DFT results

In the lab, TiSe2 (P-3m1) shows a C11 of 120 GPa (trigonal, single crystal, inelastic neutron scattering), a C12 of 42 GPa (trigonal, single crystal, inelastic neutron scattering), a C33 of 39 GPa, a C44 of 14.3 GPa and a C66 of 39 GPa (trigonal, single crystal, inelastic neutron scattering). At the RPBE level, 1T-TiSe2 in P-3m1 (remark: it relaxed far from the starting structure; from a calculation that gave no moduli) shows a C11 of 70.5 GPa, a C12 of 14.7 GPa, a C13 of 0.4 GPa, a C33 of 1.4 GPa, a C44 of 0.0 GPa and a C66 of 27.9 GPa. According to DFT (r2SCAN), CaCu3O4 in Pm-3n, cubic has a rigidity modulus of 70.8 GPa, an elastic modulus of 186 GPa, a Poisson's ratio (μ) of 0.32, a ρ of 5.74 g cm⁻³, a B of 168 GPa and a universal elastic anisotropy index of 0.95. At the r²SCAN+rVV10 level, SiO2(101) (I-42d) with a NbGe2(0001) overlayer shows a shortest interfacial contact distance of 1.88 angstrom. At the DFT (r2SCAN) level, LaYV2O8 in I-4m2 (at 12 GPa) (remark: without LO-TO splitting) shows a highest phonon wavenumber at q = 0 (without LO–TO splitting) of 971 cm-1. At the hybrid DFT (HSE06) level, MgSc2In in C2/m, monoclinic shows a calculated electronic band gap of 0.00 eV. According to DFT (r2SCAN), Ti2Co2Cu in Immm, orthorhombic has a mean density of states in a window of roughly ±0.2 eV centred on E_F of 0.975 states/eV per atom. At the hybrid DFT (HSE06) level, BaEuAg2Te2F2 in P4mm, tetragonal shows a calculated electronic band gap of 2.14 eV. At the DFT (r2SCAN) level, Zr2Ta3NbN2 in P4mm, tetragonal shows an atomic volume of 15.4 Å³/atom. At the r²SCAN+rVV10 level, Sr4Pt in Cmce, orthorhombic shows an E_f of -0.43 eV/atom. According to hybrid DFT (HSE06), GaAlN2 in R3m has a calculated electronic band gap of 4.02 eV. According to PET-OMat-S (machine-learned potential), Ga4NP2As in R3m, rhombohedral has an atomic volume of 19.2 Å³/atom. According to PBEsol, with HSE06's band energies, Cu2InBSe4 in I-4 has an acoustic phonon contribution to electron resistivity (to the nearest 5%) of 0.00 %, an electron momentum relaxation time of 120 fs, a μ_e (best axis, full e–ph matrix elements) of 1400 cm²/(V s), a magnitude of the Seebeck coefficient at an electron concentration of 10¹⁸ cm⁻³ in that model of 230 μV/K, an electron density-of-states effective mass (HSE06) of 0.14 m₀ and a μ_n in the basal plane of a hexagonal, trigonal or tetragonal structure of 1400 cm²/(V s). According to hybrid DFT (HSE06), the (010) surface of Cd2HgTe3 in Imm2 (6.9 Å film) has a surface IP of 5.46 eV. At the HISS+SOC level, Ba6MgZnS8 in R32, rhombohedral shows a bulk elastic modulus of 45 GPa. At the DFT (r2SCAN) level, Y2Ga2GeSi in Amm2 shows a rigidity modulus of 47.9 GPa, an elastic modulus of 120 GPa, a Poisson's ratio (μ) of 0.26, a ρ of 5.77 g cm⁻³, a B of 82.7 GPa and a universal elastic anisotropy index of 0.41. At the DFT (PBEsol) level, ScV3B8 in P6/mmm, hexagonal shows a lowest ω_opt(Γ) (< 0 if imaginary) of 175.5 cm-1, a 300 K lattice-scattering resistivity in the basal plane of 10.08 μΩ cm, a ρ_c (phonon-limited, 300 K) of 16.59 μΩ cm, a λ_e-ph of 0.240 and an electron mean free path at room temperature of 12.11 nm. Experimentally, BaCu4As2 (R-3m) has a volume of 18.09 Å³/atom (diffraction). According to DFT (r2SCAN), BaCu4As2 in R-3m, rhombohedral has an atomic volume of 17.9 Å³/atom. At the r²SCAN+rVV10 with HSE06 band edges level, a GaSe/ZnPS3 heterobilayer shows a conduction band discontinuity ΔE_c (positive if higher in the top layer) of -0.00387 eV. At the DFT (r2SCAN) level, AcPtSnO6 in P-31c shows an atomic volume of 14.8 Å³/atom. According to PET-OMAD-S (machine-learned potential), CdPtAgAu5 in Immm, orthorhombic has an E_f of -0.06 eV/atom. According to r²SCAN+rVV10, C9H10N4O3 in P-1, triclinic has an energy above the convex hull of 249 meV/atom, a cohesive energy E_c of 4.87 eV/atom and a ρ of 1.50 g cm⁻³. At the DFT (r2SCAN) level, LiZn6Mo16TcO56 in P1, triclinic shows a ρ of 3.48 g cm⁻³, an energy relative to the most stable decomposition products of 79 meV/atom and a cohesive energy E_c of 5.28 eV/atom. At the r²SCAN+rVV10 level, Rb2NaLaCl6 in P21/c, monoclinic shows an E_f of -2.49 eV/atom. According to DFT (r2SCAN), Zr2Ti3Nb2 in C2/m, monoclinic has a plasma energy ħω_p of 2.89 eV, a root mean square (RMS) electron velocity on the Fermi surface of 2.30 ×10⁵ m/s, a bulk resistivity × electron mean free path of 14.7 ×10⁻¹⁶ Ω m², a lowest Drude plasma frequency of 2.79 eV, a maximum Drude plasma frequency of 3.05 eV and a resistivity × MFP along the best axis of 13.8 ×10⁻¹⁶ Ω m². At the DFT (PBEsol) level, Fe2Pd3Ni3 in Pm, monoclinic ((001) plane strained biaxially by +0.75%) shows a d_max from Fe to its first coordination shell of 2.691 angstrom and an out-of-plane strain ε_⊥ for the (001) orientation of -0.529 %. At the SevenNet-l3i5 (machine-learned potential) level, Nb4InC2S in P-6m2, hexagonal (remark: without LO-TO splitting) shows a highest phonon wavenumber at q = 0 (without LO–TO splitting) of 520 cm-1. According to r²SCAN+rVV10 with HSE06 band edges, C2/c Ba2ZnO3(001) on P63/mmc CuAlO2(10-10) has a valence band discontinuity ΔE_v (positive if higher in the film) of -0.74 eV and a conduction band discontinuity ΔE_c (positive if higher in the film) of 0.22 eV. According to r²SCAN + spin-orbit coupling, Hf2Fe5GeB2 in P4/mbm, tetragonal has a spin contribution to the magnetization of 0.25 T. At the r²SCAN with HSE06 band edges level, Cl_O in NASICON-type RbSn2(PO4)3 (18f (0.09, 0.86, 0.7), growth conditions giving the lowest defect formation energy) shows an E_form (E_F at midgap) of 1.42 eV. At the DFT (r2SCAN) level, MnFe2Co3 in P4/mmm shows a Mn-site V_zz of 0.22 ×10²¹ V/m², an EFG asymmetry parameter η at the Mn site of 0.00, a magnitude of the Mn quadrupole coupling constant of 1.74 MHz, a position of the highest-frequency peak in the manganese NQR spectrum of 0.523 MHz, a Fe-site V_zz of -0.12 ×10²¹ V/m² and an EFG asymmetry parameter η at the Fe site of 0.00. According to DFT (r2SCAN), Sc3SbN2 in P63/mmc has a Sb-site V_zz of -28.1 ×10²¹ V/m², an EFG asymmetry parameter η at the Sb site of 0.00, a magnitude of the Sb quadrupole coupling constant of 369 MHz, a position of the highest-frequency peak in the antimony NQR spectrum of 111 MHz, a N-site V_zz of 0.27 ×10²¹ V/m² and an EFG asymmetry parameter η at the N site of 0.00. According to diffusion Monte Carlo on cohesion (with LDA's fixed nodes), rhombohedral barium cyanamide has a cohesive energy E_coh from diffusion quantum Monte Carlo of 5.59 eV/atom.